Calculated properties

compound  space group  functional  remark  E$_{f}$ [eV/atom]  measured
AuLiS$_{2}$  Cm  GGA-PBE  -  -0.50  -
Pb$_{4}$Hf$_{9}$C$_{6}$  R$\bar{3}$m  r²SCAN+rVV10  -  -0.83  -
half-Heusler PtHfGe  -  GGA-PBEsol  -  -1.00  -
B2 ZnY  Pm$\bar{3}$m  r²SCAN  -  -0.39  formation enthalpy -89.7 kJ/mol (extrapolated from higher temperatures, at 298 K, from the vapour pressure of zinc)
Pd$_{4}$Zr$_{3}$As$_{4}$  I$\bar{4}$2m  r²SCAN+rVV10  -  -0.80  -
Ga4As3SCl  Pmn21  vdW-DF3-opt2  -  -0.53  -
LuZnBiO  P4/nmm  HSE  -  -1.60  -
TiAl  Pmma  r²SCAN  -  -0.42  TiAl (P4/mmm): formation enthalpy -17.4 kcal/mol, or -0.377 eV/atom (298 K)
MoTeO$_{5}$  P2$_{1}$  r²SCAN+rVV10  -  -1.66  -
trigonal BaSi2  P-3m1  r²SCAN  -  -0.42  BaSi2 (Pnma): formation enthalpy -140 kJ/mol (powder, Knudsen effusion vapour pressures)
eitelite MgNa$_{2}$C$_{2}$O$_{6}$  -  PW91  doubtful: it includes the strain energy of another functional's geometry  -1.93  -
Mg$_{2}$LiB  P$\bar{3}$m1  r²SCAN  -  -0.07  -
W$_{3}$Rb  Fm$\bar{3}$m  GGA-PBEsol  -  1.99  -
Rh$_{2}$NaAs$_{2}$  I4/mmm  r²SCAN  -  -0.62  -
HgAu$_{3}$Cs$_{2}$  Pmma  r²SCAN+rVV10  -  -0.26  -
KAg2F4  I4/mmm  r²SCAN  -  -1.73  -
InCu$_{4}$Zr  F$\bar{4}$3m  r²SCAN  -  -0.16  -
CoZr$_{3}$Si$_{3}$  C2/m  r²SCAN  -  -0.92  -
NpB$_{3}$  R$\bar{3}$m  GGA-PBE  -  -0.11  -
CoKN  Pnma  r²SCAN  -  0.08  -
BaPd2Ge  Pmmn  r²SCAN  -  -0.71  -
magnesium metasilicate  R$\bar{3}$c  r²SCAN  -  -2.80  MgSiO3 (enstatite, Pbca): formation enthalpy -1549 kJ/mol (298 K)
cesium orthophosphate  I$\bar{4}$2m  r²SCAN  -  -2.27  Cs3PO4 (Pnma): formation enthalpy -1909 kJ/mol (298 K)
cuprite red copper oxide  -  r²SCAN+rVV10  -  -0.49  formation enthalpy -168.6 kJ/mol, or -0.5825 eV/atom (cubic)